Computed values

With BEEF-vdW, we obtain for SrCaAu2Al2 [P-3m1] a theoretical bandgap energy of 0.00 eV. Calculations on Ca3SnSe4 [P4/mmm] with HSE06 yield a theoretical bandgap energy of 0.65 eV. With r2SCAN+rVV10, we obtain for BaBiInBr6 [P-31c] a theoretical bandgap energy of 2.48 eV. Calculations on KBaBO3 [C2/m] with PBEsol yield a theoretical bandgap energy of 3.60 eV. With HSE06, we obtain for NaTaS3 [C2/c] a theoretical bandgap energy of 2.24 eV. With r2SCAN, we obtain for Mg2ZrO4 [P4_122] a theoretical bandgap energy of 5.19 eV. Measurements on GeO2 (rutile, P42/mnm) find a band gap of 4.68 eV (10 K, optical absorption). Calculations on GeO2 [I4_1/amd] with optPBE-vdW yield a theoretical bandgap energy of 2.01 eV. With HSE06, we obtain for BaSr2Bi2 [P-3m1] (constrained to the BaSr2Sb2 lattice) (remark: doubtful: two programs disagree under PBEsol) a theoretical bandgap energy of 1.51 eV. With r2SCAN+rVV10, we obtain for Mg3Sb2As4 [P-3m1] a theoretical bandgap energy of 0.00 eV. Calculations on C2H6Zn [P2_1/c] (2 GPa) with HSE06+D3 yield a theoretical bandgap energy of 5.36 eV. With rSCAN, we obtain for Ag2Al3 [I4/mmm] a theoretical bandgap energy of 0.00 eV. Calculations on C18H14N4 [P-1] with HSE06 yield a theoretical bandgap energy of 3.73 eV.